First-principles data

According to SevenNet-0 (machine-learned potential), Cr3Sn [Pm-3n] (on the lattice of Cr3Al) has a bulk modulus B0 of 427 GPa.

According to r²SCAN with HSE06 band edges, H at an interstitial site in rock salt CaS [Fm-3m] has a (+1/-1) transition level above the valence band of 2.21 eV and a (+1/-1) transition level below the conduction band of 1.21 eV.

According to GW (G0W0@PBE), MgSnO3 [P4mm] (on the lattice of MgTiO3) has a calculated bandgap of 3.16 eV. Experimentally, MgSnO3 (phase not stated) has an optical gap of 3.38 eV (film, direct allowed, spray-deposited from 1:1 Mg:Sn solution, annealed at 500 C, Tauc plot).

According to PBEsol+SOC, BaMoCl6 [R-3] has a density of states N(E) averaged over approximately EF ± 0.2 eV of 0.708 states/eV per atom, a maximum atom-resolved spin moment of 1.610 Bohr magnetons and a largest orbital moment magnitude on any atom of 0.139 Bohr magnetons.

At the r²SCAN0 level, SrSeO4 [P21/c] shows an atomic volume of 14.3 Å3/atom. When SrSeO4 (P21/c) is measured, the volume is 14.52 Å³/atom (diffraction).

At the r²SCAN + spin-orbit coupling level, electrons as charge carriers in Cu2CdGeTeS3 [Cm] (remark: The undoped crystal's own electrons and holes change the coefficient by 10 μV/K or more up to 10¹⁸ per cm³ at 600 K and up to 10¹⁹ at 900 K, and the second set's often at heavier doping and lower temperature too. Those values hang on the gap, and on giving electrons and holes the same relaxation time. r2SCAN usually makes a gap too narrow. HSE06 gives these bands a gap of 1.17 eV) shows a highest power factor normalised by the relaxation time at 300 K of 2.8 ×10¹⁰ W/(m K² s), a highest power factor normalised by the relaxation time at 600 K of 10 ×10¹⁰ W/(m K² s) and a highest power factor normalised by the relaxation time at 900 K of 20 ×10¹⁰ W/(m K² s).

At the r²SCAN level, Na2Tm2B2TeO10 [P21/c] (remark: 4f levels left out) shows a calculated lowest direct bandgap of 3.97 eV, a calculated Eg (with SOC) of 3.94 eV and a calculated minimum vertical band gap in the presence of SOC of 3.98 eV.

At the r²SCAN + spin-orbit coupling level, electrons as charge carriers in PtIn6Ga2O8 [Fm-3m] (remark: The undoped crystal's own electrons and holes change the coefficient by 10 μV/K or more up to 10¹⁸ per cm³ at 900 K, and the second set's often at heavier doping and lower temperature too. Those values hang on the gap, and on giving electrons and holes the same relaxation time. r2SCAN usually makes a gap too narrow. HSE06 gives these bands a gap of 1.47 eV) shows a highest power factor normalised by the relaxation time at 300 K of 1.4 ×10¹⁰ W/(m K² s), a highest power factor normalised by the relaxation time at 600 K of 3.9 ×10¹⁰ W/(m K² s) and a highest power factor normalised by the relaxation time at 900 K of 7.2 ×10¹⁰ W/(m K² s).